Computed values

## TiSn6O8 (P21/c, No. 14)
r2SCAN meta-GGA results
magnetic moment: 0.0 μB/atom

## Ba3HfF10 (Cmcm), S on F's site, site 8g at 0.16 0.6 0.25
r2SCAN with HSE06 band edges results
remark: further charges may be stable
transition level above valence band (+3/+2): 2.55 eV
transition level below conduction band (+3/+2): 6.41 eV
transition level above valence band (+2/+1): 2.77 eV
transition level below conduction band (+2/+1): 6.18 eV
transition level above valence band (+1/0): 3.56 eV
transition level below conduction band (+1/0): 5.39 eV

## Ag2HgSiS4 (Pmn21)
evGW0@r2SCAN results
calculated band gap: 1.7 eV

## Mg2Cd3Se5 (I-4m2), (001) surface, ending in half a plane of Cd over Se, Mg, Se, Cd, Se and Cd, from the bulk band edges
HSE06 hybrid DFT results
surface electron affinity: 4.0 eV

## Na5TbW4O16 (I41/a, No. 88)
r2SCAN meta-GGA results
electron mass (in the ab plane): 4.2 m_e
electron mass (along c): 8.6 m_e

## LaMg7Ag5 (Imm2, No. 44)
r2SCAN meta-GGA results
mean Bader charge (La): 1.19 e
mean Bader charge (Mg): 1.19 e
mean Bader charge (Ag): -1.87 e

## Ca5Sb2 (C2/c, No. 15)
r2SCAN+rVV10 results
plasma frequency: 1.03 eV
rms Fermi velocity: 1.80 ×10⁵ m/s
resistivity times mean free path: 92.6 ×10⁻¹⁶ Ω m²
lowest plasma frequency: 0.99 eV
highest plasma frequency: 1.08 eV
resistivity times mean free path along best axis: 84.9 ×10⁻¹⁶ Ω m²

## MgCr6P4 (P-6m2, No. 187)
r2SCAN meta-GGA results
field gradient Vzz (Mg): 0.23 ×10²¹ V/m²
field gradient's asymmetry (Mg): 0.00
quadrupole coupling size (Mg): 1.10 MHz
highest NQR line (Mg): 0.331 MHz

## 4H-SiC, P incorporated on the Si sublattice complexed with a H interstitial defect
HSE06 hybrid DFT results
binding energy (positive if they attract) (Fermi level at the valence band's top): -0.40 eV
binding energy (positive if they attract) (Fermi level at mid-gap): 0.05 eV
binding energy (positive if they attract) (Fermi level at the conduction band's bottom): 0.45 eV
binding energy (positive if they attract) (between neutral defects): 2.39 eV

## CaSi3 (I4/mmm, No. 139)
r2SCAN meta-GGA results
superconducting gap: 0.31 meV
gap spread: 27 %
London penetration depth: 53 nm
coherence length: 320 nm
Sommerfeld coefficient with phonon enhancement: 4.0 mJ/(K² mol of formula units)
states of both spins at Fermi level: 0.28 per eV per atom

## ZnGa4As4S (R3m, No. 160), O incorporated on the As sublattice, 3a position with (x, y, z) = (0, 0, 0.95)
r2SCAN with HSE06 band edges results
transition level above valence band (+1/0): 1.10 eV
transition level below conduction band (+1/0): 0.33 eV
transition level above valence band (0/-1): 1.21 eV
transition level below conduction band (0/-1): 0.22 eV

## Cu6Zn5Ga (Cmmm, No. 65)
r2SCAN meta-GGA results
absorption of a small sphere in water (400 to 700 nm): 22 μm²/μm³
absorption of a small sphere in water (700 to 1350 nm): 0.79 μm²/μm³

## PtCoAl (P63/mmc, No. 194)
DFT (PBEsol) results
magnetic moment: 0.3 μB/atom

## BaMnIn3 (Pm-3m, No. 221)
DFT (PBEsol) results
bulk modulus: 54 GPa

## Na2Ga2SiS6 (Fdd2, No. 43)
r2SCAN meta-GGA results
electron density of states mass: 0.39 m_e
effective density of conduction states at 300 K: 6.2e+18 per cm³
distance to the next conduction band: 0.28 eV
hole mass: 1.4 m_e
hole density of states mass: 1.3 m_e
effective density of valence states at 300 K: 3.7e+19 per cm³

## CaNb2Ir2 (I4/mmm, No. 139)
DFT-LDA results
volume: 20 Å³/atom

## Sc4CoZnGa2 (R-3m)
r2SCAN meta-GGA results
magnetic moment: 0.1 μB/atom

## MgGeN2 (I-42d, No. 122), under 6 GPa
RS-DDH results
calculated smallest direct gap: 4.537 eV
experimental value: MgGeN2 (Pna21): band gap 4.28 eV (film, optical transmittance)

## L12 Pd3Ag
vdW-DF2 results
density of states within about 0.2 eV of the Fermi level: 1.210 states/eV per atom

## amorphous Ge25Sb17Se44Te14
r2SCAN+rVV10 results
remark: a learned potential made the glass
harmonic heat capacity (100 K): 0.201 J/(g K)
harmonic heat capacity (150 K): 0.234 J/(g K)
harmonic heat capacity (200 K): 0.249 J/(g K)
harmonic heat capacity (250 K): 0.257 J/(g K)
harmonic heat capacity (300 K): 0.261 J/(g K)
harmonic heat capacity (400 K): 0.266 J/(g K)

## LaRhGa3 (I4mm, No. 107), lattice fixed to that of LaRhSi3
r2SCAN meta-GGA results
lowest optical phonon at the zone centre (negative if imaginary): 62.44 cm⁻¹

## Sc2MgIr4Al (P4/mmm, No. 123)
r2SCAN meta-GGA results
shear modulus: 93.0 GPa
Young's modulus: 240 GPa
Poisson ratio: 0.29
density: 12.4 g/cm³
hydrostatic bulk modulus: 188 GPa
universal anisotropy index: 0.03

## Ni2P5O16 (P2/c, No. 13)
r2SCAN+U results
elastic constant (C11): 95.6 GPa
elastic constant (C22): 92.9 GPa
elastic constant (C23): 40.4 GPa
elastic constant (C33): 80.5 GPa

## HfSnO4 (I41/amd)
DFT (PBEsol) results
lowest optical phonon at the zone centre (negative if imaginary): 54.06 cm⁻¹

## Al3V3O8 (R-3m, No. 166)
r2SCAN meta-GGA results
formation energy: -2.9 eV/atom

## CrO3 (Ama2), P on Cr's site, in equilibrium with the phases into which the crystal would decompose
r2SCAN+rVV10 with HSE06 band edges results
formation energy with Fermi level at valence band top (charge +3): -1.06 eV
formation energy with Fermi level at valence band top (charge +1): 0.35 eV
formation energy with Fermi level at valence band top (charge 0): 1.58 eV
formation energy with Fermi level at valence band top (charge -1): 3.85 eV

## Li2EuMg2Ge2 (R-3m, No. 166)
HSE06 hybrid DFT results
calculated band gap: 0.0 eV

## NbSn2 (P6222, No. 180)
r2SCAN meta-GGA results
electrons per atom (filled shells, Nb 4d): 4.5
band centre from the Fermi level (filled shells, Nb 4d): -2.08 eV
electrons per atom (filled shells, Sn 5s): 1.3
band centre from the Fermi level (filled shells, Sn 5s): -7.74 eV
electrons per atom (filled shells, Sn 5p): 2.6
band centre from the Fermi level (filled shells, Sn 5p): -3.77 eV

## DyAgSn (P63mc, No. 186)
r2SCAN meta-GGA results
rms displacement along one axis at 0 K (Dy): 0.035 Å
rms displacement along one axis at 0 K (Ag): 0.042 Å
rms displacement along one axis at 0 K (Sn): 0.036 Å

## ordered MgS0.4Te0.6 (I-4m2, No. 119)
r2SCAN meta-GGA results
remark: doubtful
hole mass (harmonic mean over directions): 0.617 m_e

## cubic RbCdF3, p-type conduction
HSE06 + spin-orbit coupling results
Seebeck coefficient at 900 K (doping 1e+18 per cm³): 783 μV/K
Seebeck coefficient at 900 K (doping 1e+19 per cm³): 584 μV/K
Seebeck coefficient at 900 K (doping 1e+20 per cm³): 386 μV/K
Seebeck coefficient at 900 K (doping 1e+21 per cm³): 187 μV/K

## YPdZn (Pnma)
r2SCAN meta-GGA results
resistivity rise at 300 K: 0.35 % per K
resistivity at 77 K: 5.2 μΩ cm
resistivity of 8nm wire along best of three axes at 300 K: 25 μΩ cm
current weighted mean free path at 300 K: 6.6 nm
Drude lifetime at 300 K: 11 fs
electronic thermal conductivity by Wiedemann Franz at 300 K: 27 W/(m K)